Simulation summary

r2SCAN+D3(BJ) gives UNI (space group P4/nmm) a largest atomic spin magnetic moment of 1.618 Bohr magnetons.
hybrid DFT (HSE06) gives MnC18N5H16O4 (space group P-1) (+4.5% uniaxial strain along [001]) a largest atomic spin magnetic moment of 3.438 Bohr magnetons.
PBEsol+D3(BJ) predicts that C4H12I2CuN20 (space group P4nc) has a largest atomic spin magnetic moment of 0.584 Bohr magnetons.
hybrid DFT (HSE06) predicts that tetragonal Sr3Ru2O7 has a largest atomic spin magnetic moment of 1.510 Bohr magnetons.
DFT (r2SCAN) predicts that tetragonal Fr2RhF5 (space group #123) ((001) in-plane biaxial strain of -2%) has a largest atomic spin magnetic moment of 0.000 Bohr magnetons, an energy relative to the unstrained structure of 2.486 meV atom⁻¹ and an average in-plane normal stress (+ tensile, − compressive) of -0.886 GPa.
PBEsol+SOC predicts that GdNbO4 (space group P2/c) has a largest atomic spin magnetic moment of 6.741 Bohr magnetons and a magnitude of the largest atomic orbital magnetic moment of 0.015 Bohr magnetons.
DFT (PBEsol) gives a (110) slab of orthorhombic CrAs2 (space group #36) (8.8 Å thick film) (remark: doubtful) a largest atomic spin magnetic moment of 2.479 Bohr magnetons.
hybrid DFT (HSE06) gives orthorhombic IrCr2SbO8 (space group #65) (cell parameters taken from IrCr2BiO8) (remark: doubtful) a largest atomic spin magnetic moment of 2.835 Bohr magnetons.
r2SCAN+rVV10 gives breathing pyrochlore CuInCr4S8 a largest atomic spin magnetic moment of 2.909 Bohr magnetons. In the lab, it shows an ordered moment of 2.54 μB (A-site ordered spinel (breathing pyrochlore), for Cr, 2 K, powder neutron diffraction).
HISS predicts that a (100) film of AgNiO2 (≈10-Å-thick layer, indices in the ordered crystal's lattice basis) has a largest atomic spin magnetic moment of 0.936 Bohr magnetons.
DD-RSH-CAM predicts that MnTiF6 (space group Fm-3m) (+2% uniaxial strain along [111], other dimensions held) has a largest atomic spin magnetic moment of 4.587 Bohr magnetons.
hybrid DFT (HSE06) gives a (010) slab of monoclinic In2MnZr2S6 (space group #12) (5.4 Å thick film) (remark: not the ground state) a largest atomic spin magnetic moment of 4.140 Bohr magnetons.
RS-DDH predicts that hexagonal Gd2O2S has a largest atomic spin magnetic moment of 6.929 Bohr magnetons. In the lab, it shows an ordered moment of 6.78 μB (powder, for Gd, 1.8 K, magnetisation plateau above 12 T).
LDA+U predicts that ZnNi5V4O16 (space group C2/m) has a largest atomic spin magnetic moment of 1.687 Bohr magnetons.
DFT (r2SCAN) predicts that rhombohedral GdScO2 (space group #166) (pressurized to 8 GPa) has a largest atomic spin magnetic moment of 6.910 Bohr magnetons.
HSE06+D3(BJ) gives a sheet of monoclinic TiVSn2S8 (space group #10) (1L) a largest atomic spin magnetic moment of 1.034 Bohr magnetons.